DFT results

| formula | symmetry | case | experiment | method | remark | result |
|---|---|---|---|---|---|---|
| U3B2N3 | Cmmm | - | - | r2SCAN | - | crystallographic density D_x 12.64 g cm⁻³; formation energy ΔE_cp relative to the most competing phases 22 meV atom⁻¹; E_coh per atom 6.67 eV per atom; DOS at the Fermi level 0.56 per eV per atom |
| Pb2Pt | Fm-3m | - | - | r2SCAN+rVV10 | - | enthalpy of formation -0.20 eV per atom |
| BaSrRu2O6 | P63/mmc | - | - | r2SCAN | - | crystallographic density D_x 6.61 g cm⁻³; formation energy ΔE_cp relative to the most competing phases 35 meV atom⁻¹; E_coh per atom 5.36 eV per atom; DOS at the Fermi level 0.31 per eV per atom |
| defect chalcopyrite mercury indium selenide | - | - | band gap 1.58 eV (experimental column of Table 2) | HSE06 | - | theoretical energy gap 1.45 eV |
| AuK5As2 | P63/mmc | - | - | HSE06 | - | theoretical minimum vertical gap between the valence and conduction bands 1.04 eV |
| Sn2CsI5 | I4/mcm | - | - | r2SCAN+rVV10 | - | DOS effective mass of electrons m_de 0.89 m_0; electron effective mass in the lightest direction 0.21 m_0; vertical energy gap from the conduction band edge to the next band up 0.77 eV; DOS effective mass m_d* for holes 3.97 m_0; smallest principal effective mass of holes 1.25 m_0; maximum eigenvalue of the hole effective-mass tensor 3.62 m_0 |
| NbPtSe2 | P63/mmc | - | - | r2SCAN | - | crystallographic density D_x 9.29 g cm⁻³; formation energy ΔE_cp relative to the most competing phases 313 meV atom⁻¹; E_coh per atom 4.83 eV per atom; DOS at the Fermi level 0.39 per eV per atom |
| KF3 | I41/amd | - | - | r2SCAN | - | magnetic moment 0.00 μB/atom |
| TbMgNi2Sb2 | P-4m2 | - | - | r2SCAN | - | enthalpy of formation -0.67 eV per atom |
| CsCl-type YAu | - | - | - | r2SCAN | without LO-TO splitting | highest optical phonon frequency at Γ 99 1/cm |
| LaIrSe | P4/nmm | - | - | r2SCAN | - | enthalpy of formation -1.11 eV per atom |
| ScInN2 | R3m | - | - | LAK | - | electron effective mass 0.24 m_0 |
| yttrium pyrosilicate | C2/m | cell parameters taken from Sc2Si2O7 | - | PBE | - | theoretical energy gap 5.32 eV |
| Sc2RhH2 | I4/mmm | - | - | r2SCAN+rVV10 | - | volume 11.9 Å^3/atom |
| Na2SnGeBr6 | R3 | - | - | r2SCAN+rVV10 | - | magnetic moment 0.00 μB/atom |
| Ni6Co11Y2 | R-3m | - | - | r2SCAN | - | magnetic moment 1.14 μB/atom |